DFT results

| crystal | symmetry | case | functional | remark | result | experiment |
|---|---|---|---|---|---|---|
| monoclinic PtSbS₄ | C2/m | - | r²SCAN+rVV10 | metallic, and in good metals electrons carry most of the heat | B/G ratio 2.19; longitudinal sound velocity 3.33 km s⁻¹; shear sound velocity 1.78 km s⁻¹; mean sound velocity vm 1.98 km s⁻¹; Debye temperature TD 213 K; minimal lattice thermal conductivity (k_min) 0.50 W m⁻¹ K⁻¹ | - |
| NaPaBr4 | C2/m | - | r²SCAN+rVV10 | - | E_hull 68 meV/atom; cohesive energy 3.94 eV per atom; mass density 5.01 g/cm³; energy of formation including the spin-orbit interaction -1.609 eV per atom | - |
| trigonal BaLaAgCl₆ | P3̄1c | - | HSE06 | - | computed minimum direct band gap 5.30 eV; computed Eg^SOC 5.27 eV; computed spin-orbit-corrected direct band-gap energy 5.27 eV | - |
| La3YO6 | C2/m | start: r²SCAN | GW (G0W0 from r²SCAN) | - | computed VBM–CBM gap 5.8 eV | - |
| tetragonal Rb₄SeS | P4/mmm | - | r²SCAN+rVV10 | - | effective mass of electrons in the (001) plane 0.35 m₀; electron effective mass along [001] 0.34 m₀ | - |
| orthorhombic Y₂PtSe | Cmcm | - | r2SCAN | - | computed Eg^SOC 0.00 eV | - |
| monoclinic Ag₂AlCr₂S₆ | C2/m | for T = 300 K | r2SCAN | - | Λ_median of heat-carrying phonons 28 nm; median group velocity of heat-carrying phonons 3.3 km s⁻¹; median phonon scattering time for heat-carrying modes 7.3 ps | - |
| tetragonal Sr₅Sn₃ | I4/mcm | - | HSE06+SOC | - | intrinsic Seebeck coefficient at 300 K -7 μV K⁻¹; intrinsic Seebeck coefficient at 600 K -46 μV K⁻¹; intrinsic Seebeck coefficient at 900 K -69 μV K⁻¹ | - |
| triclinic C₆H₁₀N₄O₈S₂Zn | P1̄ | - | r2SCAN | - | r2SCAN band gap before spin-orbit correction 5.19 eV | - |
| orthorhombic Ca₃Pd₂Ga₉ | Immm | - | r2SCAN | - | imaginary part of the interband dielectric function at 3 eV 15; imaginary part of the interband dielectric function at 5 eV 6.7 | - |
| Li4Al3Si3O12Cl | P-43n | - | r2SCAN | - | frequency of the strongest Raman-active phonon 546 cm⁻¹; percent of the area under the Raman spectrum due to the strongest band 62; scattering efficiency of the strongest Raman-active phonon 29 ×10⁻⁹ per cm per sr; Raman efficiency (total) 47 ×10⁻⁹ per cm per sr; ⟨ε∞⟩ 2.36 | - |
| monoclinic TcO₂ | P2₁/c | - | r2SCAN | - | stiffness matrix element C11 293 GPa; stiffness matrix element C12 216 GPa; stiffness matrix element C13 94.3 GPa; stiffness matrix element C22 361 GPa; stiffness matrix element C23 183 GPa; stiffness matrix element C33 312 GPa | - |
| SrNp(PO4)2 | Cmce | - | r²SCAN shifted to the HSE06 gap | - | static refractive index n(0) 1.75; high-frequency dielectric constant ε∞ 3.07; real part of the complex refractive index at 589 nm 1.78; long-wavelength birefringence 0.040; birefringence (λ = 589 nm) 0.042; reciprocal dispersive power 43 | - |
| cubic Ti₄Ni₂C | Fd3̄m | - | r2SCAN | - | bulk modulus B0 184 GPa | - |
| rhombohedral Cd₃ZnSe₄ | R3m | - | TPSS | doubtful: it includes the strain energy of another functional's geometry | formation enthalpy -0.6 eV per atom | - |
| tetragonal BaSeO₄ | I4₁/a | - | r2SCAN | - | average self-force constant of Ba 89 N/m; average self-force constant of Se 951 N/m; average self-force constant of O 253 N/m | - |
| orthorhombic BaSrMnSe₃ | Cmcm | - | r²SCAN+rVV10 | has imaginary modes; without LO-TO splitting | highest Γ-point phonon frequency 242 cm⁻¹ | - |
| orthorhombic Ag₂O₃ | Fdd2 | - | r²SCAN+rVV10 | - | bulk modulus B0 106 GPa | - |
| triclinic ScTi₂VO₆ | P1 | - | r²SCAN+U | - | hole mass along an axis tilted 13° from [101] 2.0 m₀; hole mass along an axis tilted 13° from [110] 5.8 m₀; hole mass along an axis tilted 6° from [011] 32 m₀ | - |
| cubic InP(110) with a tetragonal ThOSe(001) overlayer | - | - | r²SCAN+rVV10 with HSE06 band edges | - | valence-band offset (ThOSe minus InP) -0.609 eV; conduction-band offset (ThOSe minus InP) -0.680 eV | - |
| monoclinic V₂Fe₃Pt₄ | C2/m | - | r2SCAN | - | main component Vzz of the EFG tensor at V 2.02 ×10²¹ V/m²; vanadium electric field gradient (EFG) asymmetry parameter 0.92; unsigned quadrupole coupling constant (QCC) of V 2.54 MHz; maximum vanadium nuclear quadrupole resonance (NQR) frequency 0.495 MHz | - |
| orthorhombic Yb₂Pd₃Ge₅ | Ibam | - | r2SCAN | - | Drude plasma energy ħΩ_p 2.92 eV; rms Fermi velocity ⟨v_F²⟩^(1/2) 3.65 ×10⁵ m/s; ρ·λ 22.6 ×10⁻¹⁶ Ω m²; lowest Drude plasma frequency 2.76 eV; max. plasma freq. 3.13 eV; ρ0λ along the best axis 20.0 ×10⁻¹⁶ Ω m² | - |
| Cu2HgSiTe3S | Cm | - | r²SCAN+rVV10 | - | γ_min for Γ-point modes with ω > 50 cm⁻¹ -0.02; −∂ln ω/∂ln V of the highest-frequency phonon at Γ 0.95; pressure derivative of the highest Raman-active phonon frequency 7.24 cm⁻¹ per GPa; pressure coefficient dν/dP of the highest optical mode at Γ 7.24 cm⁻¹ per GPa; maximum phonon frequency ω_max at the Gamma point (no NAC) 452 cm⁻¹; B (hydrostatic compression) 59 GPa | - |
| TaNbSn4 | I4/mcm | Pb substituting for Sn, 1 in 16 | r²SCAN+SOC | - | electronic DOS in a window of about ±0.4 eV centered on the Fermi energy 0.525 states/eV per atom | - |
| cubic MnFe₂Ru | F4̄3m | - | r2SCAN | - | DOS(EF) 0.71 per eV per atom | - |
| orthorhombic VW₂MnB₄ | Pmm2 | - | r2SCAN | - | Drude plasma energy ħΩ_p 4.25 eV; rms Fermi velocity ⟨v_F²⟩^(1/2) 4.49 ×10⁵ m/s; ρ·λ 13.3 ×10⁻¹⁶ Ω m²; lowest Drude plasma frequency 3.80 eV; max. plasma freq. 4.60 eV; ρ0λ along the best axis 10.9 ×10⁻¹⁶ Ω m² | - |
| triclinic CuInI₂Br₂ | P1 | - | r²SCAN+rVV10 | - | electron effective mass along a direction 12° from [110] 0.37 m₀; electron effective mass along a direction 12° from [11̄0] 0.40 m₀; conduction-band effective mass at 9° from the normal to the (001) plane 0.53 m₀ | - |
| K3NpTi2O8 | P-3m1 | - | r²SCAN+U | - | electron occupation of the 3p subshell per potassium atom 6.0; barycentre of the filled part of the K 3p band referenced to the valence band edge Ev -12.65 eV; electron occupation of the 6d subshell per neptunium atom 1.6; barycentre of the filled part of the Np 6d band referenced to the valence band edge Ev -4.01 eV; electron occupation of the 5f subshell per neptunium atom 3.6; barycentre of the filled part of the Np 5f band referenced to the valence band edge Ev -1.94 eV | - |
| K2CdBr2Cl2 | C2/m | -2.25% biaxial strain in the (001) plane | HSE06 | - | lowest zone-center optical phonon frequency (negative if imaginary) 50.00 cm⁻¹ | - |
| orthorhombic BaSn₂Bi₃ | Pmmn | - | r²SCAN+rVV10 | - | formation enthalpy -0.3 eV per atom | - |
| tetragonal FeGe₂ | P4₂/mnm | - | HSE06 | - | computed VBM–CBM gap 0.6 eV | FeGe2 (I4/mcm): band gap 0 eV (metallic, no gap) |
| hexagonal BaHfSi₃O₉ | P6̄c2 | p-type conduction | r²SCAN+SOC | - | thermoelectric power (TEP) at 600 K with doping of 1e+18 per cubic centimetre 766 μV K⁻¹; thermoelectric power (TEP) at 600 K with doping of 1e+19 per cubic centimetre 568 μV K⁻¹; thermoelectric power (TEP) at 600 K with doping of 1e+20 per cubic centimetre 370 μV K⁻¹; thermoelectric power (TEP) at 600 K with doping of 1e+21 per cubic centimetre 175 μV K⁻¹ | - |